Computed values

Compound  Symmetry  Method  Volume per atom [Å³ per atom]  experiment
Ti3B3N  Cmcm  DFT-r2SCAN  9.4  -
tin bismuth antimonide SnBiSb  P4/nmm  r²SCAN+rVV10  30.3  -
indium tungsten oxide In3WO6  P-1  r²SCAN+U  12.7  -
yttrium zirconium nickel arsenide Y5Zr3Ni16As12  P-62m  DFT-r2SCAN  15.1  -
zinc nickel titanium oxide ZnNiTiO4  P4122  r²SCAN+U  10.6  -
orthorhombic Sr2Ge  Pnma  r²SCAN+rVV10  33.1  volume 33.67 Å³/atom (diffraction)
ordered MgSe0.8Te0.2  I4/mmm  MACE-MPA-0 (machine-learned potential)  22.1  -
NaClO2  C2/c  DFT-r2SCAN  14.7  -
ordered Sn0.25Ge0.75Te  R3m  DFT-PBEsol  27.7  -
rubidium tin phosphide Rb2SnP2  Ibam  r²SCAN+rVV10  33.5  -
hafnium zirconium niobium selenide HfZrNbSe6  R3  rev-vdW-DF2  23.6  -
Tb-Ir-Ga compound Tb2Ir3Ga  R-3m  DFT-r2SCAN  17.8  -
ordered NbW0.8Mo0.2  P4/mmm  DFT-r2SCAN  16.8  -
Ba2CrHO3  Immm  DFT-r2SCAN  14.7  -
Ga3Al3P2Sb4  P3m1  PET-MAD-S 1.6 (machine-learned potential)  26.1  -
Rb3AsF6  R3  DFT-r2SCAN  19.6  -